TlBPAs (R3m, no. 160) by DFT-PBEsol -> lowest Γ-point phonon frequency excluding acoustic modes (imaginary reported as negative) 43.61 cm⁻¹
Sr₃Ga (Fm3̄m, no. 225) by DFT-PBEsol -> lowest Γ-point phonon frequency excluding acoustic modes (imaginary reported as negative) 48.52 cm⁻¹
caesium hexachlorogermanate (Fm3̄m, no. 225) by DFT-PBEsol -> lowest Γ-point phonon frequency excluding acoustic modes (imaginary reported as negative) 50.01 cm⁻¹
NaTaP₂ (R3̄m, no. 166) by SevenNet-l3i5 (machine-learned potential) -> lowest Γ-point phonon frequency excluding acoustic modes (imaginary reported as negative) 130.0 cm⁻¹
Ti₃InGe (Pm3̄m, no. 221) by DFT-PBEsol -> lowest Γ-point phonon frequency excluding acoustic modes (imaginary reported as negative) -104.8 cm⁻¹
VNbCB (P3m1, no. 156) by PET-MAD-S 1.6 (machine-learned potential) -> lowest Γ-point phonon frequency excluding acoustic modes (imaginary reported as negative) 245.3 cm⁻¹
TiIrAl₂ (I4̄m2, no. 119) by SevenNet-0 (machine-learned potential) -> lowest Γ-point phonon frequency excluding acoustic modes (imaginary reported as negative) 112.4 cm⁻¹
dolomite CaMgC2O6 (R-3) by DFT-PBEsol -> lowest Γ-point phonon frequency excluding acoustic modes (imaginary reported as negative) 150.8 cm⁻¹, mean phonon thermal conductivity κph at a temperature of 300 K 6.838 W m⁻¹ K⁻¹, 300 K lattice thermal conductivity (LTC) transverse to the c axis 7.279 W m⁻¹ K⁻¹, c-axis lattice thermal conductivity at room temperature 5.958 W m⁻¹ K⁻¹, average κL at room temperature (isotopically pure) 6.881 W m⁻¹ K⁻¹ [experiment: thermal conductivity = 4.72 W/(m K) (polycrystal, 300 K, steady-state longitudinal heat flow), thermal conductivity = 4.7 W/(m K) (dolomite, single crystal, in the basal plane, 298 K), thermal conductivity = 4.3 W/(m K) (dolomite, single crystal, along c, 298 K)]
half-Heusler HfNiPb by PET-OMat-S (machine-learned potential) -> lowest Γ-point phonon frequency excluding acoustic modes (imaginary reported as negative) 136.5 cm⁻¹
InGa2Sb2As (Imm2), on the lattice of InAl2Sb2As by PET-OMat-S (machine-learned potential) -> lowest Γ-point phonon frequency excluding acoustic modes (imaginary reported as negative) 52.37 cm⁻¹
WMoCAl (P3m1, no. 156) by DFT-PBEsol -> lowest Γ-point phonon frequency excluding acoustic modes (imaginary reported as negative) 161.0 cm⁻¹, basal-plane ρe-ph at room temperature 24.47 micro-ohm cm, phonon-limited resistivity along the c axis at room temperature 78.55 micro-ohm cm, EPC constant λ 0.566, mean free path of electrons at room temperature 4.622 nm
TaWN (P3m1, no. 156) by PET-OMat-S (machine-learned potential) -> lowest Γ-point phonon frequency excluding acoustic modes (imaginary reported as negative) 51.42 cm⁻¹
InGaAlP3 (P3m1) by PET-OMAD-S+D3(BJ) (machine-learned potential) -> lowest Γ-point phonon frequency excluding acoustic modes (imaginary reported as negative) 49.90 cm⁻¹
Al₂SeS, ultrathin sheet by DFT (LDA) -> lowest Γ-point phonon frequency excluding acoustic modes (imaginary reported as negative) 70.63 cm⁻¹
alpha-Zr (P63/mmc) by vdW-DF -> lowest Γ-point phonon frequency excluding acoustic modes (imaginary reported as negative) 74.82 cm⁻¹
B2AsSb (P-4m2), -1.5% biaxial strain in the (001) plane by DFT-PBEsol -> lowest Γ-point phonon frequency excluding acoustic modes (imaginary reported as negative) 152.5 cm⁻¹, mean phonon thermal conductivity κph at a temperature of 300 K 310.3 W m⁻¹ K⁻¹, 300 K lattice thermal conductivity (LTC) transverse to the c axis 357.9 W m⁻¹ K⁻¹, c-axis lattice thermal conductivity at room temperature 215.0 W m⁻¹ K⁻¹, average κL at room temperature (isotopically pure) 398.5 W m⁻¹ K⁻¹
3R-LaCuO₂ by PET-OMAD-S (machine-learned potential) -> lowest Γ-point phonon frequency excluding acoustic modes (imaginary reported as negative) 100.9 cm⁻¹
NbRuPtIr (P4mm, no. 99) by DFT-PBEsol -> lowest Γ-point phonon frequency excluding acoustic modes (imaginary reported as negative) 69.53 cm⁻¹, basal-plane ρe-ph at room temperature 13.46 micro-ohm cm, phonon-limited resistivity along the c axis at room temperature 43.38 micro-ohm cm, EPC constant λ 0.473, mean free path of electrons at room temperature 6.738 nm
ScInGaN₃ (P3m1, no. 156) by PET-MAD-S 1.6+D3(BJ) (machine-learned potential) -> lowest Γ-point phonon frequency excluding acoustic modes (imaginary reported as negative) 109.9 cm⁻¹
C15 ZrMo₂ by DFT-PBEsol -> lowest Γ-point phonon frequency excluding acoustic modes (imaginary reported as negative) 170.8 cm⁻¹, EPC constant λ 0.294, mean free path of electrons at room temperature 9.439 nm
BaCu₂S₂ (I4/mmm, no. 139) by DFT-PBEsol -> lowest Γ-point phonon frequency excluding acoustic modes (imaginary reported as negative) 77.12 cm⁻¹, mean phonon thermal conductivity κph at a temperature of 300 K 1.852 W m⁻¹ K⁻¹, 300 K lattice thermal conductivity (LTC) transverse to the c axis 1.984 W m⁻¹ K⁻¹, c-axis lattice thermal conductivity at room temperature 1.589 W m⁻¹ K⁻¹, average κL at room temperature (isotopically pure) 1.858 W m⁻¹ K⁻¹ [experiment: thermal conductivity = 0.6 W/(m K) (polycrystal, 295 K, total thermal conductivity)]
CdZnS₂ (P4̄m2, no. 115) by PBE+D3(BJ) -> lowest Γ-point phonon frequency excluding acoustic modes (imaginary reported as negative) 49.64 cm⁻¹
Ba₄Zr₃SnO₁₂ (P4/mmm, no. 123) by MACE-MPA-0 (machine-learned potential) -> lowest Γ-point phonon frequency excluding acoustic modes (imaginary reported as negative) 55.93 cm⁻¹
HfNb3N4 (P-6m2) by PET-MAD-S 1.6 (machine-learned potential) -> lowest Γ-point phonon frequency excluding acoustic modes (imaginary reported as negative) 106.3 cm⁻¹